Calculated properties

Task: estimate the MACE-MPA-0 (machine-learned potential) result for hexagonal ZrHfN2 (P-6m2, no. 187).
Answer: volume 12.0 Å³ per atom

Task: estimate the DFT (PBEsol) result for trigonal TiWC (P3m1, no. 156).
Answer: volume 12.3 Å³ per atom

Task: estimate the DFT (PBEsol) result for rock-salt ScAs (Fm-3m) (at 5 GPa).
Answer: Poisson's ratio (Hill average) 0.261, longitudinal speed of sound in a polycrystal 6.129 km/s, transverse speed of sound in a polycrystal 3.484 km/s and elastic Debye temperature 432.8 K

Q: What does learned potential, on a structure that it relaxed and DFT didn't give for the hafnium tin carbide MAX phase (0001) surface?
A: The adsorption energy of H by a learned potential, on a structure that it relaxed and DFT didn't is -1.48 eV.

Q: What does our DFT code (r²SCAN) give for Be-doped InP (10^16.5 cm⁻³) grown at 1000 °C with an anion share of 0.7 (remark: in holes, at the solubility limit)?
A: The log10 of the doping limit per cm³ is 18.54.

Q: What does HSE06 hybrid DFT give for rhombohedral Pt3Si2S6 (R-3m, no. 166)?
A: The calculated least direct gap is 2.83 eV.

Task: estimate the HSE06@PBE result for NaInSe2 (R-3m).
Answer: calculated smallest direct gap 2.062 eV

Task: estimate the r²SCAN+U result for rhombohedral K6Ni7F21 (R-3, no. 148).
Answer: density 3.94 g/cm³, energy above competing phases 22 meV/atom and states at Fermi level 0.14 per eV per atom

Task: estimate the PET-OMat-S (machine-learned potential) result for monoclinic Ta4Co6AgCu (Cm, no. 8).
Answer: lowest optical phonon at the zone centre (negative if imaginary) -66.86 cm⁻¹

Q: What does r²SCAN+D3(BJ) give for a two-dimensional structure of monoclinic Sn2S3Se (Cm, no. 8) (4 layers)?
A: The cleavage energy is 0.30 J/m².

Task: estimate the VASP (PBE+U) result for Ba in 30 nm of Al4Ga18In14N36.
Answer: level above the valence edge 1.038 eV, barrier to electron capture 0.210 eV, log10 of the SRH lifetime -7.53 s and log10 of the internal quantum efficiency at 10 A/cm² 0.216 %

Q: What does r2SCAN meta-GGA give for orthorhombic ScRu2Si2 (Pbcm, no. 57) (no spin)?
A: The shear modulus is 83 GPa and the Young's modulus is 219 GPa.

Task: estimate the HSE06 hybrid DFT result for rutile HfO2 (P42/mnm).
Answer: calculated least direct gap 5.63 eV
Experiment gives HfO2 (monoclinic, P21/c) a smallest direct gap of 5.61 eV (powder, 300 K, diffuse reflectance).

Task: estimate the HSE06 hybrid DFT result for orthorhombic CsBeF3 (Pnma, no. 62).
Answer: calculated band gap 8.92 eV

Task: estimate the HSE06 hybrid DFT result for LiBF4 (I41/amd).
Answer: calculated least direct gap 11.74 eV

Q: What does r²SCAN+rVV10 with independent particles and HSE06's gap, at long wavelengths give for wurtzite silicon carbide?
A: The long-wave birefringence by independent particles is 0.057 and the long-wave refractive index by independent particles is 2.50.
Measurements on it find a refractive index of 2.6686 (2H, at 500 nm). Measurements on SiC (6-layer polytype, P63mc) find a size of the birefringence of 0.043 (at 589 nm, Thibault's sodium-light value).